At the r2SCAN meta-GGA level, Pt3AgB (R-3m) shows an average QTAIM charge of Pt of -0.27 e, an average QTAIM charge of Ag of 0.28 e and an average QTAIM charge of B of 0.52 e. According to r2SCAN with spin–orbit coupling, positive charge carriers (holes) in NaSmSe2 (R-3m) has a peak thermoelectric power factor per relaxation time at 300 K of 9.0 ×10¹⁰ W/(m K² s), a peak thermoelectric power factor per relaxation time at 600 K of 22 ×10¹⁰ W/(m K² s) and a peak thermoelectric power factor per relaxation time at 900 K of 35 ×10¹⁰ W/(m K² s). At the r2SCAN meta-GGA level, SrOsF6 (P-1) shows an average QTAIM charge of Sr of 1.78 e, an average QTAIM charge of Os of 2.34 e and an average QTAIM charge of F of -0.69 e. At the r2SCAN+rVV10 level, PbSF (Cmce) shows an electric field gradient (EFG) Vzz at lead nuclei of -2.89 ×10²¹ V/m², an asymmetry parameter of the electric field gradient at Pb of 0.81, an electric field gradient (EFG) Vzz at sulfur nuclei of 23.7 ×10²¹ V/m², an asymmetry parameter of the electric field gradient at S of 0.05, an absolute value of the nuclear quadrupole coupling constant of sulfur of 39.8 MHz and a position of the highest-frequency peak in the sulfur NQR spectrum of 19.9 MHz. At the r2SCAN meta-GGA level, MnFeCo4 (P3m1) shows a density ρ of 8.35 g/cm³, an energy relative to the most stable decomposition products of 14 meV/atom, a cohesive energy per atom of 4.61 eV per atom and a D(EF) of 0.62 per eV per atom. According to r2SCAN+rVV10, TiF4 (C2/c) (at 300 K) has a cubic force at classical thermal amplitudes (% of harmonic) of 18, a percentage contribution of four-phonon processes to the scattering of heat-carrying phonons of 27 and a percentage of κ_lat carried by phonon coherences of 19. According to r2SCAN+rVV10, Rb2KSbSe4 (I-42m) has a Sb 5p orbital occupancy per atom of 2.6, a Se 4p orbital occupancy per atom of 4.8 and a normalized first moment of the occupied Se 4p projected density of states about the VBM of -1.13 eV. At the r2SCAN+rVV10+SOC level, Pd5GeP (P4/mmm) shows a mean atomic volume of 14.7 Å^3/atom. At the r2SCAN+rVV10 level, TlAg2InBr6 (R3) shows an electron density-of-states effective mass of 0.97 m₀, an electron effective density of states (Nc) at 300 K of 2.4e+19 cm⁻³, an energy offset of the second conduction band from the first of 1.51 eV, an effective mass of holes of 1.3 m₀, a hole density-of-states effective mass of 3.7 m₀ and an effective density of states for holes at T = 300 K of 1.8e+20 cm⁻³. According to r2SCAN meta-GGA, BaZn2(BO3)2 (P212121) (remark: signs depend on the cell's orientation) has a linear EO (Pockels) coefficient r41 of 1.74 pm/V, a linear EO (Pockels) coefficient r63 of 0.19 pm/V and a linear EO (Pockels) coefficient r52 of -0.05 pm/V. At the r2SCAN meta-GGA level, YbOsB2 (Pnma) shows an asymmetry parameter of the electric field gradient at B of 0.48 and a position of the highest-frequency peak in the boron NQR spectrum of 0.242 MHz. According to HSE06 hybrid DFT, hexagonal Pd2Ge (+5.4% [0001]/[11-20] shear strain) has a computed E_gap of 0.00 eV. At the r2SCAN meta-GGA level, BaMg2Zn (R3m) shows a ρλ figure of merit along the worst transport axis of 32.6 ×10⁻¹⁶ Ω m² and a transport spin polarization of 30 %. According to r2SCAN meta-GGA, Tl2AuF8 (C2/m) has a convex hull distance ΔE_hull of 59 meV/atom, a cohesive energy per atom of 3.02 eV per atom, a density ρ of 8.03 g/cm³ and a formation energy per atom including spin-orbit coupling of -1.664 eV per atom. At the r2SCAN meta-GGA level, gamma-UO3 (I41/amd) shows a mean atomic volume of 15.0 Å^3/atom. Experimentally, UO3 (Pm-3m) has a volume of 17.82 Å³/atom (diffraction). At the r2SCAN meta-GGA level, RbAgZnO2 (I4mm) shows a computed smallest valence-to-conduction band gap at the same k-point of 0.535 eV. At the r2SCAN-L level, Rh4NiIrAl6 (I4/mmm) shows a formation energy from the elements of -0.97 eV per atom. At the r2SCAN meta-GGA level, CuZn2InSe4 (Cm) shows a computed E_gap of 0.27 eV. According to r2SCAN with HSE06 band edges, a Si substitutional on B in Mg8B5N10I (Imma) (8h site at (0, 0.04, 0.65), under the most favorable growth conditions for the defect) has a defect formation energy with EF halfway between the VBM and CBM of 2.80 eV. At the r2SCAN+U+rVV10 shifted to the HSE06 gap level, KMnCl4 (C2/c) shows a n∞ of 1.79, an electronic contribution to the dielectric constant of 3.22, a refractive index at 589 nm of 1.91, an optical anisotropy Δn in the long-wavelength limit of 0.237, a Δn at 589 nm of 0.338 and a lowest photon energy with direct absorption coefficient α_dir ≥ 1 μm⁻¹ of 2.41 eV. According to r2SCAN with spin–orbit coupling, Ag2HgGeS4 (I-42m) (remark: The undoped crystal's own electrons and holes change the coefficient by 10 μV/K or more up to 10¹⁸ per cm³ at 600 K and up to 10¹⁹ at 900 K, and the second set's often at heavier doping and lower temperature too. Those values, of which some even have their sign reversed, hang on the gap, and on giving electrons and holes the same relaxation time. r2SCAN usually makes a gap too narrow. HSE06 gives these bands a gap of 1.22 eV) has a Seebeck coefficient S (undoped, DOS scattering, 300 K) of -867 μV K⁻¹, a Seebeck coefficient S (undoped, DOS scattering, 600 K) of -406 μV K⁻¹ and a Seebeck coefficient S (undoped, DOS scattering, 900 K) of -252 μV K⁻¹. At the r2SCAN meta-GGA level, Sc6HfIn (P4/mmm) shows a spectral width of the hyperbolic regime of 0.00 eV and a ⟨ε2^inter⟩ (800–2500 nm) of 44. According to HSE06 hybrid DFT, Tl3Sm2HoTe6 (C2/m) (remark: 4f levels left out) has a computed E_gap of 0.93 eV. At the r2SCAN meta-GGA level, Ti2NbSe4 (C2/m) shows a maximum sphere-projected spin moment of 1.13 μ_B.